[vdW-DF2] β′-Ni2TiAl: Ni spin moment = 0.00 μ_B
[HSE] NiWO4 [P2/c]: Ni spin moment = 1.72 μ_B; vs measured: ordered moment 2.25 μB (for Ni, by neutron diffraction, on a single crystal)